Calculated properties

| formula | symmetry | case | functional | remark | result | observed |
|---|---|---|---|---|---|---|
| CoRh2Si2 | P-3m1 | - | r2SCAN meta-GGA | - | average volume per atom 12.9 Å³ per atom | - |
| Mo4Cu3 | Fmmm | in the unit cell of Mo4Ag3 | HISS | - | calculated VBM–CBM gap 0.00 eV | - |
| TaNb6Pd | Pm-3 | - | r2SCAN meta-GGA | - | mean atoms-in-molecules (AIM) charge on Ta -0.49 e; mean atoms-in-molecules (AIM) charge on Nb 0.35 e; mean atoms-in-molecules (AIM) charge on Pd -1.64 e | - |
| Al2BN3 | R3m | - | r2SCAN meta-GGA | - | ΔHf -1.22 eV atom⁻¹ | - |
| wurtzite InP | P63mc | - | HSE06 hybrid DFT | - | calculated smallest direct gap 1.42 eV | InP (P63mc): band gap = 1.42 eV (nanostructure, 300 K, photoluminescence) |
| Sr5Pb4 | Pnma | - | r2SCAN meta-GGA | - | mean atoms-in-molecules (AIM) charge on Sr 1.32 e; mean atoms-in-molecules (AIM) charge on Pb -1.66 e | - |
| monoclinic distrontium silicate | - | - | r2SCAN meta-GGA | - | shear modulus G 49.8 GPa; Young's modulus 126 GPa; Poisson's ratio ν 0.27; density 4.54 g/cm³; bulk modulus 91.0 GPa; Ranganathan–Ostoja-Starzewski anisotropy index 0.28 | Sr2SiO4 (orthorhombic, Pnma): density = 4.5 g/cm³ (298 K) |
| alpha-aluminum(III) oxide | - | carbon–gallium complex (C_Al–Ga_Al) | PBE0 | C_Al–Ga_Al(-1) has rearranged away from the named sites | binding energy Eb ((C_Al–Ga_Al)[-1] formed from C_Al[-1] + Ga_Al[0], energy released on pairing) 0.41 eV | - |
| FeIr4In3 | P4/mmm | in the unit cell of FeIr4Al3 | r2SCAN+SOC | - | mean density of states in a window of roughly ±0.2 eV centred on EF 0.437 states/eV per atom; largest local spin magnetic moment μ_spin 3.242 μ_B; maximum absolute m_orb over all atomic sites 0.035 μ_B | - |
| Hg2CdSe2S | Cmc21 | electrons | HSE06 + SOC | - | Seebeck coefficient α for a doping density of 1e+18/cm³ at 600 K -239 μV/K; Seebeck coefficient α for a doping density of 1e+19/cm³ at 600 K -94 μV/K | - |
| cobaltous sulfide (CoS) | R3m | NSP calculation | r2SCAN+rVV10 | - | average volume per atom 12.9 Å³ per atom | CoS (P63/mmc): volume = 12.66 Å³/atom (diffraction) |
| ZrGeTeSe3 | Cmc2_1 | n-type conduction | r2SCAN + SOC | The undoped crystal's own electrons and holes change the coefficient by 10 μV/K or more up to 10¹⁸ per cm³ at 600 K and up to 10¹⁹ at 900 K, and the second set's often at heavier doping and lower temperature too. Those values hang on the gap, and on giving electrons and holes the same relaxation time. r2SCAN usually makes a gap too narrow. HSE06 gives these bands a gap of 0.86 eV | Seebeck coefficient α for a doping density of 1e+18/cm³ at 900 K -59 μV/K; Seebeck coefficient α for a doping density of 1e+19/cm³ at 900 K -354 μV/K; Seebeck coefficient α for a doping density of 1e+20/cm³ at 900 K -260 μV/K; Seebeck coefficient α for a doping density of 1e+21/cm³ at 900 K -92 μV/K | - |
| LaSi/Si (100), with segregated N | - | - | r2SCAN with HSE06 band edges | this method failed its lab check | Schottky barrier Φn 0.29 eV; Schottky barrier Φp 0.83 eV | - |
| Na4SrAs2 | R-3m | - | DFT (PBEsol) | - | average volume per atom 25.2 Å³ per atom | - |
| ZnIr2Ge | Fm-3m | - | LDA (VWN) | - | calculated VBM–CBM gap 0.00 eV | - |
| Ti3Ni4Zn2 | P-3m1 | - | r2SCAN meta-GGA | - | n(Ti 3d) per atom summed over filled states 3.1; occupied Ti 3d band centre relative to EF -2.14 eV; n(Ni 3d) per atom summed over filled states 8.9; occupied Ni 3d band centre relative to EF -2.33 eV; n(Zn 3d) per atom summed over filled states 9.9; occupied Zn 3d band centre relative to EF -7.28 eV | - |
| PaOAt2 | R3m | - | r2SCAN+rVV10 | - | saturation magnetic polarisation Js 0.10 T | - |
| TiAuIn | F-43m | - | PET-OMAD-S+D3(BJ) (machine-learned potential) | - | bulk modulus B0 127 GPa | - |
| Hf3NbC4 | Cmmm | - | optB88-vdW | - | average volume per atom 12.0 Å³ per atom | - |
| Cu3AgAl2 | C2/c | - | r2SCAN meta-GGA | - | (ρλ)_max (worst transport axis) 17.1 ×10⁻¹⁶ Ω m² | - |
| V2Rh9Pt | P4/mmm | - | r2SCAN meta-GGA | - | unscreened plasma frequency 4.72 eV; rms Fermi velocity ⟨v_F²⟩^(1/2) 3.70 ×10⁵ m/s; product of resistivity and mean free path 9.20 ×10⁻¹⁶ Ω m²; lowest free-carrier plasma energy 3.87 eV; max. plasma freq. 5.09 eV; electrical resistivity times electron mean free path (ρ·λ) for transport along the best axis 8.00 ×10⁻¹⁶ Ω m² | - |
| (H3O)PF6 | P-1 | - | r2SCAN+rVV10 | - | valence-band separation Ev1 − Ev2 0.02 eV | - |
| Ti2Ru3RhAl2 | P4/mmm | - | PET-OMAD-S (machine-learned potential) | - | c44 91.67 GPa; Poisson's ratio (Voigt–Reuss–Hill average) 0.275; polycrystalline longitudinal elastic wave velocity vl 6.369 km/s; speed of sound (shear waves, polycrystal) 3.549 km/s; Debye temperature (elastic) 492.7 K | - |
| MgCd3O4 | P-43m | interstitial O, in the growth that favours it most | r2SCAN with HSE06 band edges | - | defect formation energy at the valence band maximum (q = +2) 2.29 eV; defect formation energy at the valence band maximum (q = +1) 1.64 eV; defect formation energy at the valence band maximum (q = 0) 2.56 eV; defect formation energy at the valence band maximum (q = -1) 4.81 eV | - |
| PdAuIn3 | P2/m | 1/1 SL | r2SCAN meta-GGA | - | mean interatomic distance between palladium and its 11 nearest neighbouring atoms 2.943 Å; mean interatomic distance between gold and its 11 nearest neighbouring atoms 3.001 Å | - |
| ordered GeTe0.5Se0.5 | Pm | antisite selenium on the tellurium sublattice (Se_Te), growth conditions most conducive to defect formation | r2SCAN+rVV10 with HSE06 band edges | - | formation energy with the Fermi level at midgap 0.04 eV | - |
| CaCu6O8 | Fm-3m | - | r2SCAN meta-GGA | - | mean onsite force constant of the calcium atoms 201 N/m; mean onsite force constant of the copper atoms 262 N/m; mean onsite force constant of the oxygen atoms 198 N/m | - |
| SrCoPaO5 | C2/c | - | r2SCAN+U | - | Co NQCC (absolute value) 155 MHz; highest NQR transition frequency for Co 31.9 MHz | - |
| K2Ru(OH)6 | P-1 | - | r2SCAN meta-GGA | - | net spin moment 0.00 μ_B/atom | - |
| CoN | F-43m | - | HSE06 hybrid DFT | - | mean density of states in a window of roughly ±0.2 eV centred on EF 0.590 states/eV per atom; mean Fermi speed 5.904 10⁵ m/s | - |
| K3PrDy2Te6 | C2/m | - | r2SCAN+rVV10 | - | CBM effective mass 0.49 m_0 | - |
| WRe3Be8 | P3m1 | - | r2SCAN meta-GGA | - | Be–Be nearest-neighbor distance 2.15 Å; nearest-neighbour bond length d(Re–Be) 2.54 Å; nearest-neighbour bond length d(W–Be) 2.56 Å | - |